compound & symmetry & case & method & remark & result & experiment \\
\hline
YCuO3 & #167 & - & r²SCAN & - & ρ_calc 6.254 g/cm³; mean nearest-neighbour distance 2.001 angstrom; lattice parameter along the a axis 5.426 angstrom; c-axis lattice parameter 12.52 angstrom; average of the 9 shortest interatomic distances from the Y site 2.515 angstrom & - \\
C8H8BiCl3N4 & #2 & - & r2SCAN+rVV10 & - & elastic stiffness constant C24 -5.4 GPa; elastic stiffness constant C25 -0.7 GPa; elastic stiffness constant C26 4.2 GPa; elastic stiffness constant C34 1.7 GPa; elastic stiffness constant C35 -4.5 GPa; elastic stiffness constant C36 1.2 GPa & - \\
Mg6PdSn & #123 & - & r²SCAN & - & calculated band gap 0.00 eV & - \\
calcite-type ZnCO3 & - & - & r2SCAN+rVV10 & - & bulk modulus K 142 GPa & bulk modulus 124 GPa (compression equation of state) \\
Hf7Mo & #123 & - & AM05 & - & density of states within about 0.2 eV of the Fermi energy 1.457 states/eV per atom & - \\
Fr3EuF6 & #166 & - & HSE06 & - & calculated Eg^dir 5.11 eV & - \\
P63/mmc Zr(0001) on R-3c AlF3(11-20), fit 3 & - & - & r2SCAN+rVV10 with HSE06 band edges & this method failed a lab check: a barrier's change between two metals on one substrate & electron barrier height 3.14 eV; hole barrier height 7.61 eV & - \\
LiAu3 & Pm-3m & - & Ziman's formula (on r2SCAN's electron-phonon coupling, with PBEsol's spin-orbit correction) & - & temperature coefficient of the phonon-limited resistivity at 300 K (r2SCAN, with any spin-orbit correction) 0.347 % per K & - \\
ScNiGa3 & #62 & - & r²SCAN & - & minimum Ni–Ga interatomic distance 2.34 angstrom; minimum Sc–Ga interatomic distance 2.84 angstrom & - \\
Sr2Sn & #62 & substitutional In on the Sn site, optimal growth conditions for forming the defect & r2SCAN with HSE06 band edges & - & charge-state +1 formation energy (EF at the VB maximum) 0.24 eV; charge-state 0 formation energy (EF at the VB maximum) 0.15 eV; charge-state -1 formation energy (EF at the VB maximum) 0.52 eV & - \\
Ir2Cu & #164 & - & r²SCAN & - & E_form 0.06 eV/atom & - \\
ZnInAsTe & #160 & 300 K & r2SCAN+rVV10 & - & a-axis phonon thermal conductivity κph 13 W m⁻¹ K⁻¹; LTC along the b-axis 13 W m⁻¹ K⁻¹; κL,c 11 W m⁻¹ K⁻¹ & - \\
TaWSeS3 & #6 & - & r2SCAN+rVV10 & - & bulk modulus K 56 GPa & - \\
SrLaCoRuSi2 & P-4m2 & - & r²SCAN & - & calculated band gap 0.00 eV & - \\
BaTiO3 & #20 & electrons in the conduction band & HSE06+SOC & - & 900 K Seebeck coefficient when doped to 1e+18 carriers per cubic centimeter -638 μV K⁻¹; 900 K Seebeck coefficient when doped to 1e+19 carriers per cubic centimeter -441 μV K⁻¹; 900 K Seebeck coefficient when doped to 1e+20 carriers per cubic centimeter -255 μV K⁻¹; 900 K Seebeck coefficient when doped to 1e+21 carriers per cubic centimeter -139 μV K⁻¹ & - \\
Na2BeB2O5 & C2/c & - & r²SCAN & - & vibrational Helmholtz free energy at 50 K 103 meV/atom; vibrational Helmholtz free energy at 100 K 102 meV/atom; vibrational Helmholtz free energy at 200 K 95 meV/atom; vibrational Helmholtz free energy at 298 K 82 meV/atom; vibrational Helmholtz free energy at 600 K 14 meV/atom; vibrational Helmholtz free energy at 1000 K -126 meV/atom & - \\